Computed values

* cubic BAs (space group F-43m), +2.4% biaxial strain in the (001) plane: PET-OMat-S (machine-learned potential) cell volume per atom 14.5 Å³ per atom [lab value: unstrained BAs (F-43m): volume 13.63 Å³/atom (diffraction)]
* InGa2Se2S (space group P1): r²SCAN+rVV10 cell volume per atom 25.1 Å³ per atom
* MgBe3SiC3 (space group P2_1/m): r²SCAN cell volume per atom 8.5 Å³ per atom
* antifluorite Li2Te (space group Fm-3m): PET-OMAD-S (machine-learned potential) cell volume per atom 22.3 Å³ per atom [lab value: volume 22.93 Å³/atom (diffraction)]